Simulation summary

PET-MAD-S 1.6 (machine-learned potential) run on Ga6AlN6Sb (R3m, #160) finished: volume = 13.5 Å³/atom
r²SCAN+rVV10 run on Fd-3m PrPt2(111) on P-1 Mg2V2O7(001) (remark: this method failed a lab check: work of separation) finished: work of separation = 2.27 J/m²
r²SCANh, of the electrons alone, at long wavelengths run on KMgBO3 (P213, #198) finished: birefringence = 0.000, refractive index = 1.527
r²SCAN+rVV10 run on C12H9ClN4OS (P-1, #2) finished: bulk over shear modulus = 2.63, longitudinal sound speed = 3.52 km/s, transverse sound speed = 1.77 km/s, mean sound speed = 1.98 km/s, Debye temperature = 270 K, minimum lattice thermal conductivity = 0.82 W/(m K)
PET-MAD-S 1.6 (machine-learned potential) run on Ti2MgZnGa2 (P-6m2), 1 + 1 superlattice finished: volume = 16.1 Å³/atom
r²SCAN run on zinc aluminum sulfide (ZnAl2S4) (Fd-3m, #227), absolute temperature 600 K finished: cubic forces at classical thermal displacements percent of harmonic = 22, four phonon percent of heat carrying phonons scattering = 8, tunnelling percent of conductivity = 10
r²SCAN run on BaEu6H2Si3B6O26 (P6mm) finished: electron mass (in the ab plane) = 22 m_e
r²SCAN run on intermetallic Ti3VRh12 (P4/mmm, #123) finished: absorption of a small sphere in water (400 to 700 nm) = 6.2 μm²/μm³, absorption of a small sphere in water (700 to 1350 nm) = 2.5 μm²/μm³
HSE run on gallium nitride (GaN), interstitial Ni (Ni_i) diffusion, neutral (remark: this method missed its lab check) finished: migration barrier (within the (0 0 1) plane) = 0.88 eV
HSE run on In2GaAlSb4 (P3m1) finished: elastic constant C44 = 22.50 GPa, Poisson's ratio (Hill average) = 0.263, Vickers hardness (empirical estimate) = 4.134 GPa, longitudinal speed of sound in a polycrystal = 4.019 km/s, transverse speed of sound in a polycrystal = 2.280 km/s, elastic Debye temperature = 237.6 K
derived from AMSET without the carriers' screening of phonons (r²SCAN's bands fitted to HSE06's, with spin-orbit coupling), and from the phonons' Boltzmann equation (r²SCAN) run on Mg3SeS2 (Cc, #9) finished: peak figure of merit with holes at 900 K for the lattice scaled from 300 K = 0.075
r²SCAN+U run on cobalt indium oxide (Co3In2O8) (C2/m, #12) finished: formation energy = -1.40 eV/atom
r²SCAN run on scandium hafnium rhodium silicide (Sc2HfRh5Si2) (P4/mbm, #127) finished: theoretical band gap = 0.00 eV
r²SCAN run on DyRhGe (Pnma) finished: nearest neighbours (Rh–Ge) = 2.54 Å, nearest neighbours (Dy–Rh) = 2.98 Å
r²SCAN run on (-111)-oriented intermetallic TiV5 surface (P-1, #2) finished: work function = 4.81 eV
r²SCAN run on intermetallic BaPdAl4 (Cmcm, #63) finished: field gradient Vzz (Ba) = 7.48 ×10²¹ V/m², field gradient's asymmetry (Ba) = 0.67, quadrupole coupling size (Ba) = 42.7 MHz, highest NQR line (Ba) = 22.9 MHz, field gradient Vzz (Pd) = -1.80 ×10²¹ V/m², field gradient's asymmetry (Pd) = 0.11
r²SCAN run on orthorhombic BiVO4 finished: strongest infrared line = 638 cm-1, strongest infrared line's intensity = 1571 km/mol, total infrared intensity = 7420 km/mol, highest polar longitudinal frequency = 901 cm-1
r²SCAN run on DyCu3Mn4O12 (Im-3) finished: volume = 9.4 Å³/atom
HSE run on intermetallic NbPt2 (I4/mmm, #139) finished: theoretical band gap = 0.00 eV
r²SCAN run on TaRh2Zn (I4/mmm) finished: phonon-limited resistivity at 300 K = 13.0 μΩ cm
r²SCAN + spin-orbit coupling run on Tl3VO4 (Imm2), holes finished: Seebeck coefficient at 900 K (doping 1e+18 per cm³) = 726 μV/K, Seebeck coefficient at 900 K (doping 1e+19 per cm³) = 528 μV/K, Seebeck coefficient at 900 K (doping 1e+20 per cm³) = 332 μV/K, Seebeck coefficient at 900 K (doping 1e+21 per cm³) = 155 μV/K
r²SCAN run on silver oxide (AgO) (C2/m, #12) finished: volume = 13.3 Å³/atom; vs experimental value: AgO (C2/c): volume = 13.31 Å³/atom (diffraction)
GGA-PBEsol run on Cr3MnAl2 (P4mm) finished: shear modulus = 123 GPa, Young's modulus = 308 GPa
r²SCAN run on Y2O2Te (I4/mmm), +2% biaxial strain in the (110) plane, other dimensions held (remark: doubtful) finished: mean electron effective mass = 1.58 m_e
r²SCAN+rVV10 run on C14H11NO4 (C2/c) finished: hole mass (at 8° from c) = 1.6 m_e, hole mass (at 8° from the normal to the bc plane) = 11 m_e, hole mass (along b) = 24 m_e
HSE run on barium vanadium oxide (Ba2V2O7) (P-1, #2), (001) facet, outermost layer O, subsurface BaO3, from the bulk band edges finished: surface electron affinity = 2.06 eV
HSE06 + spin-orbit coupling run on zirconium arsenide (ZrAs2) (Pnma, #62), mobile electrons finished: Seebeck coefficient at 600 K (doping 1e+18 per cm³) = -8 μV/K, Seebeck coefficient at 600 K (doping 1e+19 per cm³) = -9 μV/K, Seebeck coefficient at 600 K (doping 1e+20 per cm³) = -12 μV/K, Seebeck coefficient at 600 K (doping 1e+21 per cm³) = -27 μV/K
HSE run on hafnium titanium nickel germanide (Hf2TiNi4Ge4) (Immm, #71) finished: formation energy = -0.69 eV/atom
r²SCAN with HSE06 band edges run on Mg3V2O8 (R-3m), F on O's site, site 18h at 0.15 0.85 0.58 finished: zero phonon line (hole capture at charge 0) = 3.06 eV, relaxation energy (hole capture at charge 0) = 1.16 eV, mean phonon energy (hole capture at charge 0) = 74 meV, lower bound on the Huang Rhys factor (hole capture at charge 0) = 15.6, classical barrier to nonradiative capture (hole capture at charge 0) = 0.77 eV, emission peak if radiative (hole capture at charge 0) = 1.90 eV
r²SCAN+rVV10 run on Bi4InTe7 (P-3m1) finished: resistivity times mean free path along worst axis = 166 ×10⁻¹⁶ Ω m²
r²SCAN run on CuAgZnTiS4 (I-4, #82) finished: density = 4.239 g/cm³, mean distance to the nearest neighbour = 2.325 Å, lattice constant a = 5.463 Å, lattice constant c = 10.84 Å, mean distance from the Ti site to its 4 nearest neighbours = 2.294 Å
GGA-PBEsol run on Zr8Sn, (110) film, about 14 Å thick ({100} on the underlying cubic axes), with Ti for the outermost Zr finished: theoretical band gap = 0.00 eV